DFT results

Measurements on ZnS (P63mc) find an electron mass of 0.28 m_e (experimental value quoted from Madelung's 1992 compilation) and a hole mass of 1.4 m_e (along c, top). Within DFT (r2SCAN), wurtzite ZnS in P63mc is found to have a DOS effective mass of electrons mde of 0.198 m₀, a minimum directional electron effective mass of 0.186 m₀, an electron effective mass in the heaviest direction of 0.213 m₀, an energy separation to the next conduction band at the CBM of 0.86 eV, a valence-band DOS effective mass of 1.786 m₀ and a mh* along the lightest direction of 1.011 m₀. Within DFT (r2SCAN), CaCdSi2O6 in C2/c is found to have a DOS effective mass of electrons mde of 0.44 m₀, a minimum directional electron effective mass of 0.43 m₀, an electron effective mass in the heaviest direction of 0.47 m₀, an energy separation to the next conduction band at the CBM of 2.84 eV, a valence-band DOS effective mass of 4.26 m₀ and a mh* along the lightest direction of 1.90 m₀. CaSc2O4 (calcium scandate) in Pnma was studied in DFT (r2SCAN), where its DOS effective mass of electrons mde equals 1.13 m₀, its minimum directional electron effective mass equals 0.65 m₀, its electron effective mass in the heaviest direction equals 1.97 m₀, its energy separation to the next conduction band at the CBM equals 0.51 eV, its valence-band DOS effective mass equals 2.79 m₀ and its mh* along the lightest direction equals 1.44 m₀. Within DFT (r2SCAN), Cs2PdI2Cl4 in I4/mmm is found to have a DOS effective mass of electrons mde of 0.901 m₀, a minimum directional electron effective mass of 0.089 m₀, an electron effective mass in the heaviest direction of 3.615 m₀, an energy separation to the next conduction band at the CBM of 0.83 eV, a valence-band DOS effective mass of 5.292 m₀ and a mh* along the lightest direction of 1.305 m₀. Within DFT (r2SCAN), BaGeN2 in I-42d is found to have a DOS effective mass of electrons mde of 3.18 m₀, a minimum directional electron effective mass of 0.79 m₀, an electron effective mass in the heaviest direction of 1.21 m₀, an energy separation to the next conduction band at the CBM of 0.29 eV, a valence-band DOS effective mass of 2.97 m₀ and a mh* along the lightest direction of 1.30 m₀. Within DFT (r2SCAN), LuSbO4 in I41/a is found to have a DOS effective mass of electrons mde of 0.38 m₀, a minimum directional electron effective mass of 0.37 m₀, an electron effective mass in the heaviest direction of 0.42 m₀, an energy separation to the next conduction band at the CBM of 2.50 eV, a valence-band DOS effective mass of 17.36 m₀ and a mh* along the lightest direction of 4.20 m₀. Within DFT (r2SCAN), Na2Ge(BO3)2 in R-3m is found to have a DOS effective mass of electrons mde of 0.47 m₀, a minimum directional electron effective mass of 0.43 m₀, an electron effective mass in the heaviest direction of 0.58 m₀, an energy separation to the next conduction band at the CBM of 1.83 eV, a valence-band DOS effective mass of 2.08 m₀ and a mh* along the lightest direction of 1.05 m₀. Within r2SCAN+D4, WMo3Te6Se2 in P-6m2 is found to have a DOS effective mass of electrons mde of 0.94 m₀, a smallest splitting between the lowest and next conduction bands near the conduction band minimum of 0.70 eV, a minimum directional electron effective mass of 0.31 m₀, an energy separation to the next conduction band at the CBM of 0.78 eV, a valence-band DOS effective mass of 1.97 m₀ and a minimum VB1–VB2 splitting over states near the VBM of 0.06 eV. NaAgY2S4 in R-3m was studied in DFT (r2SCAN), where its DOS effective mass of electrons mde equals 2.172 m₀, its minimum directional electron effective mass equals 0.671 m₀, its electron effective mass in the heaviest direction equals 2.069 m₀, its energy separation to the next conduction band at the CBM equals 0.31 eV, its valence-band DOS effective mass equals 5.401 m₀ and its mh* along the lightest direction equals 1.22 m₀. Within r2SCAN+D4, Cu2HgI4 (cuprous mercuric iodide) in I-4 is found to have a DOS effective mass of electrons mde of 0.27 m₀, a smallest splitting between the lowest and next conduction bands near the conduction band minimum of 2.44 eV, a minimum directional electron effective mass of 0.25 m₀, an electron effective mass in the heaviest direction of 0.38 m₀, an energy separation to the next conduction band at the CBM of 2.51 eV and a valence-band DOS effective mass of 2.33 m₀. Within DFT (r2SCAN), BaZnBe2O4 in P-62c is found to have a DOS effective mass of electrons mde of 0.59 m₀, a minimum directional electron effective mass of 0.48 m₀, an electron effective mass in the heaviest direction of 1.00 m₀, an energy separation to the next conduction band at the CBM of 0.34 eV, a valence-band DOS effective mass of 2.29 m₀ and a mh* along the lightest direction of 1.42 m₀. Within r2SCAN+rVV10, K3Cu3Bi2 in R-3m is found to have a DOS effective mass of electrons mde of 0.54 m₀, a minimum directional electron effective mass of 0.25 m₀, an electron effective mass in the heaviest direction of 2.15 m₀, an energy separation to the next conduction band at the CBM of 0.87 eV, a valence-band DOS effective mass of 5.87 m₀ and a mh* along the lightest direction of 0.45 m₀. Within DFT (r2SCAN), SrCdSi2O6 in C2/c is found to have a DOS effective mass of electrons mde of 0.43 m₀, a minimum directional electron effective mass of 0.41 m₀, an electron effective mass in the heaviest direction of 0.46 m₀, an energy separation to the next conduction band at the CBM of 2.71 eV, a valence-band DOS effective mass of 4.64 m₀ and a mh* along the lightest direction of 1.90 m₀.